Calculated properties

Task: estimate the DFT-r2SCAN result for Y2Pt2In (P4/mbm).
Answer: ratio of absorption cross-section to particle volume for a small sphere suspended in water at wavelengths of 400 to 700 nm 18 μm²/μm³ and ratio of absorption cross-section to particle volume for a small sphere suspended in water at wavelengths of 700 to 1350 nm 6.5 μm²/μm³

Task: estimate the DFT-r2SCAN result for HfPd2Cu (I4/mmm).
Answer: single-crystal elastic constant C11 229 GPa, single-crystal elastic constant C12 163 GPa, single-crystal elastic constant C13 145 GPa, single-crystal elastic constant C33 266 GPa, single-crystal elastic constant C44 82.9 GPa and single-crystal elastic constant C66 113 GPa

Task: estimate the vdW-DF-cx result for MoPt3 (Pm-3m) (remark: doubtful: the run may have ended in a false, metastable or unconverged electronic or spin state).
Answer: density of electronic states g(E) within roughly 0.4 eV on either side of the Fermi level 1.347 states/eV per atom and largest local spin magnetic moment μ_spin 0.000 μB

Q: What does DFT-r2SCAN give for L12 CrPd3 (Pm-3m) (remark: not the ground state)?
A: The lowest optical phonon frequency at Γ (imaginary shown as negative) is 140.0 1/cm.

Task: estimate the a learned potential, on slabs that it relaxed and DFT didn't result for MgCuP (Pnma).
Answer: weighted surface energy ⟨γ⟩ from the Wulff construction (slabs optimised with an ML potential, not with DFT) 1.05 J/m², surface area share of the dominant form in the equilibrium morphology (slabs relaxed by ML potential, not DFT) 27 %, flatness of the Wulff construction from slabs optimized with a machine-learned interatomic potential and not with DFT 1, elongation of the Wulff polyhedron based on surface slabs relaxed by a machine-learned force field instead of DFT 1.2 and Wulff particle sphericity Ψ (surface slabs relaxed by a machine-learning force field, not DFT) 0.94

Task: estimate the DFT-HSE06 result for TiPtSi (Pnma).
Answer: theoretical band gap in the presence of spin-orbit coupling 0.00 eV

Q: What does DFT-r2SCAN give for a neutral Ir antisite on the Ti site (Ir(Ti)) in TiIrO4 (Pmn21) (48-atom supercell, referenced to the pure elements) (remark: doubtful)?
A: The E_f is 7.1 eV.

Task: estimate the MS2 result for ZrAuAl5 (P4/mmm).
Answer: formation enthalpy -0.3 eV/atom

Q: What does DFT (LDA) give for Zn3Si (Cmmm) (keeping the Cu3Si lattice) (remark: doubtful)?
A: The average Fermi velocity is 13.51 10⁵ m/s.

Task: estimate the DFT-r2SCAN result for Sr2ScPd3Sb4 (P-4m2).
Answer: nearest-neighbour bond length d(Pd–Sb) 2.71 Å, nearest-neighbour bond length d(Sc–Sb) 2.84 Å and nearest-neighbour bond length d(Sr–Pd) 3.51 Å

Q: What does DFT-r2SCAN give for ordered Hf0.5Zr0.5Au3 (Pmm2)?
A: The electronic DOS at the Fermi energy is 0.46 per eV per atom.

Q: What does HSE12s give for the (110) surface of Zr3Ni2Si4 (C2/m) (10.8 Å film)?
A: The theoretical Eg is 0.0 eV.

Q: What does DFT-HSE06 give for chalcopyrite silver thiogallate (I-42d)?
A: The theoretical Eg is 2.3 eV.
As measured, it has a band gap of 2.73 eV (chalcopyrite, 300 K).

Q: What does r2SCAN + spin-orbit coupling give for Ni2ZrSi (P63/mmc)?
A: The orbital magnetic moment of nickel with spins along c is 0.008 μB and the local orbital moment on Ni for spin quantisation along the a axis is 0.005 μB.

Q: What does HSE06 + spin-orbit coupling give for electrons as charge carriers in LiSiBO4 (I-4)?
A: The thermopower at 600 K for a doping level of 1e+18 cm⁻³ is -511 μV K⁻¹, the thermopower at 600 K for a doping level of 1e+19 cm⁻³ is -315 μV K⁻¹ and the thermopower at 600 K for a doping level of 1e+20 cm⁻³ is -137 μV K⁻¹.

Task: estimate the DFT-r2SCAN result for Ta6MnAl (Pm-3).
Answer: electric field gradient (EFG) Vzz at tantalum nuclei 21.1 ×10²¹ V/m², Ta quadrupolar asymmetry parameter ηQ 0.67, magnitude of CQ(Ta) 1618 MHz, highest-frequency Ta NQR line 330 MHz, electric field gradient (EFG) Vzz at manganese nuclei 0.00 ×10²¹ V/m² and electric field gradient (EFG) Vzz at aluminum nuclei 0.00 ×10²¹ V/m²

Task: estimate the r2SCAN + spin-orbit coupling result for YCo2Ga2 (P4/nmm).
Answer: magnetocrystalline anisotropy constant -0.15 MJ/m³ and MAE -0.077 meV per magnetic atom

Q: What does DFT-PBEsol give for half-Heusler niobium iron antimonide?
A: The lowest optical phonon frequency at Γ (imaginary shown as negative) is 211.6 1/cm, the average lattice thermal conductivity at 300 K is 27.88 W/(m K) and the direction-averaged lattice contribution to the thermal conductivity at 300 K with every element isotopically pure is 28.14 W/(m K).
Experimentally, it has a thermal conductivity of 17 W/(m K) (polycrystal, 295 K).

Task: estimate the HISS result for ZrNb2ReS8 (P3m1) (+0.8% biaxial strain in the (0001) plane).
Answer: theoretical Eg 0.0 eV

Task: estimate the r2SCAN+rVV10 result for MoO2(TeO3) (P21/c).
Answer: average Bader volume per Mo atom 9.1 Å3, average Bader volume per Te atom 15.9 Å3 and average Bader volume per O atom 13.8 Å3

Task: estimate the r2SCAN+U+rVV10 result for K2CrBr4 (P4/mmm).
Answer: electric field gradient (EFG) Vzz at potassium nuclei 0.108 ×10²¹ V/m², K quadrupolar asymmetry parameter ηQ 0.54, magnitude of CQ(K) 0.157 MHz, highest-frequency K NQR line 0.082 MHz, electric field gradient (EFG) Vzz at chromium nuclei 1.63 ×10²¹ V/m² and Cr quadrupolar asymmetry parameter ηQ 0.00

Task: estimate the DFT-PBEsol result for CsRbAg2Br6 (P4/mmm) (P4/mmm order with 67% unlike pairs).
Answer: mass per unit volume 5.032 g/cc and average nearest-neighbour interatomic distance 2.877 Å

Task: estimate the PBEsol + spin-orbit coupling result for IrAl4Ge (I41/amd).
Answer: Drude plasma frequency in the a direction 4.5 eV and ωp (E ∥ c) 4.6 eV

Task: estimate the r2SCAN + spin-orbit coupling result for electrons in KZn4P3 (R-3m) (remark: The undoped crystal's own electrons and holes change the coefficient by 10 μV/K or more up to 10¹⁸ per cm³ at 600 K and up to 10¹⁹ at 900 K, and the second set's often at heavier doping and lower temperature too. Those values hang on the gap, and on giving electrons and holes the same relaxation time. r2SCAN usually makes a gap too narrow. HSE06 gives these bands a gap of 1.17 eV).
Answer: thermopower at 600 K for a doping level of 1e+18 cm⁻³ -644 μV K⁻¹, thermopower at 600 K for a doping level of 1e+19 cm⁻³ -460 μV K⁻¹, thermopower at 600 K for a doping level of 1e+20 cm⁻³ -262 μV K⁻¹ and thermopower at 600 K for a doping level of 1e+21 cm⁻³ -73 μV K⁻¹

Task: estimate the r2SCAN+rVV10 result for glassy Ge0.31Te0.37Se0.32 (remark: a learned potential made the glass; this method failed its lab check; its conductivities tend to be low).
Answer: harmonic (Allen-Feldman) thermal conductivity at 600 K 0.133 W/(m K)

Task: estimate the DFT-r2SCAN result for the Mössbauer signal from 57Fe nuclei in Hf2FePdBi2 (I-42d).
Answer: δ(Fe) relative to α-Fe 0.23 mm/s, Mössbauer quadrupole splitting of iron 0.06 mm/s, electric field gradient (EFG) Vzz at iron nuclei 0.37 ×10²¹ V/m² and Fe quadrupolar asymmetry parameter ηQ 0.00

Q: What does DFT-r2SCAN give for YPdSi3 (I4mm)?
A: The Y 4d partial density of states at the Fermi level per eV per Y atom is 0.32, the Pd 4d partial density of states at the Fermi level per eV per Pd atom is 0.13 and the Si 3p partial density of states at the Fermi level per eV per Si atom is 0.23.

Task: estimate the DFT-r2SCAN result for Sc3Mg3PtSi2 (P-62m).
Answer: formation enthalpy -0.7 eV/atom

Q: What does DFT-HSE06 give for the cubic CuBr (110)/tetragonal Si3Ge (112) [diamond structure (110)] interface (remark: not checked against measurements)?
A: The valence-band offset (film minus the substrate) is -0.64 eV and the conduction-band offset (film minus the substrate) is 0.70 eV.

Q: What does DFT-HSE06 give for CaLa2TiO6 (R-3)?
A: The theoretical Eg is 5.0 eV.

Q: What does DFT-r2SCAN give for Hf2V4Si3C3 (C2/c)?
A: The ωp is 2.08 eV, the Fermi velocity vF (rms) is 1.94 ×10⁵ m/s, the figure of merit ρ0λ is 25.2 ×10⁻¹⁶ Ω m², the ωp,min is 1.59 eV, the Drude plasma energy (maximum over directions) is 2.39 eV and the ρλ product along the best axis is 20.3 ×10⁻¹⁶ Ω m².

Q: What does Boltzmann equation in PET-MAD, on a structure that the potential relaxed and DFT didn't give for Be2GaGeON3 (Pmn21) (temperature: 300, grain: 20)?
A: The direction-averaged κL for 20 nm grains at 300 K from the phonon BTE with an MLIP is 2.66 W/(m K).